| Crystal | Symmetry | Case | measured | Functional | Result |
|---|---|---|---|---|---|
| Ca$_2$IrCuN$_2$ | Pmmm, No. 47 | - | - | MS1 | density of states within about 0.2 eV of the Fermi level 0.288 states/eV per atom |
| simple cubic Sb | - | - | volume 31.55 Å³/atom (diffraction) | rev-vdW-DF2 | volume 31.1 Å³/atom |
| BaCa$_2$Ga$_2$Al$_2$ | R-3m, No. 166 | - | - | r²SCAN | mean interband ε2 from 800 to 2500 nm 8.3 |
| BaPbLa2Ga2O8 | P21 | - | - | r²SCAN | formation energy -2.72 eV/atom |
| Ce$_3$MnBi$_5$ | P6$_3$/mcm, No. 193 | - | - | r²SCAN+rVV10 | states at the Fermi level per eV per atom of its element (Ce 5d) 0.28; states at the Fermi level per eV per atom of its element (Ce 4f) 0.83; states at the Fermi level per eV per atom of its element (Mn 3d) 0.21; states at the Fermi level per eV per atom of its element (Bi 6s) 0.016; states at the Fermi level per eV per atom of its element (Bi 6p) 0.42 |
| FeSnSbO$_6$ | P4$_2$nm, No. 102 | - | - | r²SCAN+U | mean phonon frequency (Fe) 249 cm-1; mean phonon frequency (Sn) 212 cm-1; mean phonon frequency (Sb) 240 cm-1; mean phonon frequency (O) 470 cm-1 |
| (100) Cs$_2$NbSeCl$_5$ surface | I4mm, No. 107 | 10.9 Å thick film | - | LDA | surface ionization energy 6.42 eV |
| Na$_2$CuSb$_2$ | C2/m, No. 12 | - | - | r²SCAN+rVV10 | unscreened plasma energy of free electrons 3.14 eV; least unscreened plasma energy over polarisations 2.35 eV; lowest plasmon 13.36 eV; sunlight absorbed by an opaque piece 60 %; daylight through a 10 nm film 39 %; width of hyperbolic range 0.16 eV |